Computed values

* tetragonal In2S3: r²SCAN vibrational entropy (50 K) 20.5 J/(mol K), vibrational entropy (100 K) 56.0 J/(mol K), vibrational entropy (200 K) 117.5 J/(mol K), vibrational entropy (298 K) 161.5 J/(mol K), vibrational entropy (600 K) 245.0 J/(mol K), vibrational entropy (1000 K) 307.5 J/(mol K); vs measured: standard entropy 163.6 J/(mol K) (298.15 K)
* PuPO4 monazite: r²SCAN vibrational entropy (50 K) 10.2 J/(mol K), vibrational entropy (100 K) 33.6 J/(mol K), vibrational entropy (200 K) 78.6 J/(mol K), vibrational entropy (298 K) 114.6 J/(mol K), vibrational entropy (600 K) 196.8 J/(mol K), vibrational entropy (1000 K) 267.0 J/(mol K)
* ZrTi2Ga4 [I4/mmm]: r²SCAN vibrational entropy (50 K) 18.2 J/(mol K), vibrational entropy (100 K) 68.6 J/(mol K), vibrational entropy (200 K) 158.2 J/(mol K), vibrational entropy (298 K) 221.2 J/(mol K), vibrational entropy (600 K) 338.8 J/(mol K), vibrational entropy (1000 K) 427.0 J/(mol K)
* NaInO2 [R-3m]: r²SCAN vibrational entropy (50 K) 4.4 J/(mol K), vibrational entropy (100 K) 19.6 J/(mol K), vibrational entropy (200 K) 55.6 J/(mol K), vibrational entropy (298 K) 86.4 J/(mol K), vibrational entropy (600 K) 149.2 J/(mol K), vibrational entropy (1000 K) 198.8 J/(mol K)
* Na2BSO4F3 [P-1]: r²SCAN vibrational entropy (50 K) 21 J/(mol K), vibrational entropy (100 K) 67 J/(mol K), vibrational entropy (200 K) 151 J/(mol K), vibrational entropy (298 K) 218 J/(mol K), vibrational entropy (600 K) 367 J/(mol K), vibrational entropy (1000 K) 495 J/(mol K)
* Ni2FeNbO6 [R3]: r2SCAN+U vibrational entropy (50 K) 6 J/(mol K), vibrational entropy (100 K) 35 J/(mol K), vibrational entropy (200 K) 111 J/(mol K), vibrational entropy (298 K) 180 J/(mol K), vibrational entropy (600 K) 331 J/(mol K), vibrational entropy (1000 K) 452 J/(mol K)
* Li2ZnCl4 [Fd-3m]: r²SCAN vibrational entropy (50 K) 20.3 J/(mol K), vibrational entropy (100 K) 70.7 J/(mol K), vibrational entropy (200 K) 158.9 J/(mol K), vibrational entropy (298 K) 221.2 J/(mol K), vibrational entropy (600 K) 338.1 J/(mol K), vibrational entropy (1000 K) 426.3 J/(mol K)
* CrP2S7 [C2]: r2SCAN+rVV10 vibrational entropy (50 K) 36 J/(mol K), vibrational entropy (100 K) 93 J/(mol K), vibrational entropy (200 K) 197 J/(mol K), vibrational entropy (298 K) 276 J/(mol K), vibrational entropy (600 K) 435 J/(mol K), vibrational entropy (1000 K) 559 J/(mol K)
* Y(SeO4)F [C2/m]: r²SCAN vibrational entropy (50 K) 12.6 J/(mol K), vibrational entropy (100 K) 43.4 J/(mol K), vibrational entropy (200 K) 102.9 J/(mol K), vibrational entropy (298 K) 151.2 J/(mol K), vibrational entropy (600 K) 253.4 J/(mol K), vibrational entropy (1000 K) 337.4 J/(mol K)
* Mg3Ta6O11 [P-3m1]: r²SCAN vibrational entropy (50 K) 16 J/(mol K), vibrational entropy (100 K) 72 J/(mol K), vibrational entropy (200 K) 220 J/(mol K), vibrational entropy (298 K) 358 J/(mol K), vibrational entropy (600 K) 660 J/(mol K), vibrational entropy (1000 K) 902 J/(mol K)
* Ag3VTe4 [P-43m]: r2SCAN+rVV10 vibrational entropy (50 K) 76.8 J/(mol K), vibrational entropy (100 K) 161.6 J/(mol K), vibrational entropy (200 K) 278.4 J/(mol K), vibrational entropy (298 K) 353.6 J/(mol K), vibrational entropy (600 K) 490.4 J/(mol K), vibrational entropy (1000 K) 592.0 J/(mol K)
* Nb5Ge3 [I4/mcm]: r²SCAN vibrational entropy (50 K) 14.4 J/(mol K), vibrational entropy (100 K) 68.0 J/(mol K), vibrational entropy (200 K) 169.6 J/(mol K), vibrational entropy (298 K) 240.8 J/(mol K), vibrational entropy (600 K) 375.2 J/(mol K), vibrational entropy (1000 K) 476.0 J/(mol K)
* KAgF3 [Pnma]: r²SCAN vibrational entropy (50 K) 19.0 J/(mol K), vibrational entropy (100 K) 58.5 J/(mol K), vibrational entropy (200 K) 122.0 J/(mol K), vibrational entropy (298 K) 166.0 J/(mol K), vibrational entropy (600 K) 249.0 J/(mol K), vibrational entropy (1000 K) 312.0 J/(mol K)
* LiAlGe [F-43m]: r²SCAN vibrational entropy (50 K) 3.6 J/(mol K), vibrational entropy (100 K) 16.8 J/(mol K), vibrational entropy (200 K) 47.1 J/(mol K), vibrational entropy (298 K) 71.7 J/(mol K), vibrational entropy (600 K) 120.3 J/(mol K), vibrational entropy (1000 K) 157.5 J/(mol K)
* VO2F [Cc]: r²SCAN vibrational entropy (50 K) 4.0 J/(mol K), vibrational entropy (100 K) 16.8 J/(mol K), vibrational entropy (200 K) 47.6 J/(mol K), vibrational entropy (298 K) 74.4 J/(mol K), vibrational entropy (600 K) 132.4 J/(mol K), vibrational entropy (1000 K) 180.4 J/(mol K)
* KTlO2 [R-3m]: r²SCAN vibrational entropy (50 K) 11.6 J/(mol K), vibrational entropy (100 K) 36.0 J/(mol K), vibrational entropy (200 K) 80.4 J/(mol K), vibrational entropy (298 K) 114.0 J/(mol K), vibrational entropy (600 K) 179.2 J/(mol K), vibrational entropy (1000 K) 229.2 J/(mol K)
* Y6MnSi2S14 [P3]: r²SCAN vibrational entropy (50 K) 48 J/(mol K), vibrational entropy (100 K) 182 J/(mol K), vibrational entropy (200 K) 444 J/(mol K), vibrational entropy (298 K) 637 J/(mol K), vibrational entropy (600 K) 1012 J/(mol K), vibrational entropy (1000 K) 1300 J/(mol K)
* SrCa2Se3 [P-3m1]: r2SCAN+rVV10 vibrational entropy (50 K) 21.6 J/(mol K), vibrational entropy (100 K) 76.2 J/(mol K), vibrational entropy (200 K) 161.4 J/(mol K), vibrational entropy (298 K) 217.8 J/(mol K), vibrational entropy (600 K) 319.8 J/(mol K), vibrational entropy (1000 K) 396.0 J/(mol K)
* Rb2SiS3 [C2/m]: r2SCAN+rVV10 vibrational entropy (50 K) 38.4 J/(mol K), vibrational entropy (100 K) 90.0 J/(mol K), vibrational entropy (200 K) 164.4 J/(mol K), vibrational entropy (298 K) 215.4 J/(mol K), vibrational entropy (600 K) 313.2 J/(mol K), vibrational entropy (1000 K) 388.2 J/(mol K)
* Ca2ScMoO6 [P21/c]: r2SCAN+U vibrational entropy (50 K) 7 J/(mol K), vibrational entropy (100 K) 40 J/(mol K), vibrational entropy (200 K) 121 J/(mol K), vibrational entropy (298 K) 192 J/(mol K), vibrational entropy (600 K) 344 J/(mol K), vibrational entropy (1000 K) 466 J/(mol K)
* RbPSeS2 [Immm]: r2SCAN+rVV10 vibrational entropy (50 K) 34.0 J/(mol K), vibrational entropy (100 K) 77.5 J/(mol K), vibrational entropy (200 K) 139.0 J/(mol K), vibrational entropy (298 K) 181.5 J/(mol K), vibrational entropy (600 K) 263.0 J/(mol K), vibrational entropy (1000 K) 325.0 J/(mol K)
* CaV4O10 [Pmm2]: r2SCAN+U vibrational entropy (50 K) 18 J/(mol K), vibrational entropy (100 K) 66 J/(mol K), vibrational entropy (200 K) 176 J/(mol K), vibrational entropy (298 K) 273 J/(mol K), vibrational entropy (600 K) 489 J/(mol K), vibrational entropy (1000 K) 668 J/(mol K)
* LiAuF4 [C2/c]: r²SCAN vibrational entropy (50 K) 18.6 J/(mol K), vibrational entropy (100 K) 48.6 J/(mol K), vibrational entropy (200 K) 105.6 J/(mol K), vibrational entropy (298 K) 151.2 J/(mol K), vibrational entropy (600 K) 244.8 J/(mol K), vibrational entropy (1000 K) 318.6 J/(mol K)
* rock-salt CsCl [Fm-3m]: r2SCAN+rVV10 vibrational entropy (50 K) 24.8 J/(mol K), vibrational entropy (100 K) 51.4 J/(mol K), vibrational entropy (200 K) 83.6 J/(mol K), vibrational entropy (298 K) 103.0 J/(mol K), vibrational entropy (600 K) 137.6 J/(mol K), vibrational entropy (1000 K) 163.2 J/(mol K); vs measured: CsCl (Pm-3m): standard entropy 101 J/(mol K) (298.15 K, evaluated compilation)